Simulation summary

[r2SCAN] tetragonal Li6N4Os (P42/nmc): average volume per atom = 10 Å3/atom
[r²SCAN+rVV10] orthorhombic Al2Sb6Sr5 (Pbam): average volume per atom = 33 Å3/atom
[HSE06] tetragonal Al4As2NP (P-42m), (001) in-plane biaxial strain of +2%: average volume per atom = 19 Å3/atom
[r²SCAN+rVV10] trigonal Mn2O6Zr (P-31m), at 5 GPa (remark: not the ground state): average volume per atom = 10 Å3/atom
[HSE03] ScCu4In (F-43m), +2.4% uniaxial strain along [001]: average volume per atom = 15 Å3/atom
[HSE06] orthorhombic CuMgO2 (Cmme): average volume per atom = 9 Å3/atom
[r²SCAN-L] tetragonal AgIn (P4/nmm): average volume per atom = 22 Å3/atom
[GFN1-xTB (tight binding)] β-W, (001) in-plane biaxial strain of +0.75%: average volume per atom = 18 Å3/atom [experiment: unstrained W (Pm-3n): volume 16.42 Å³/atom (diffraction)]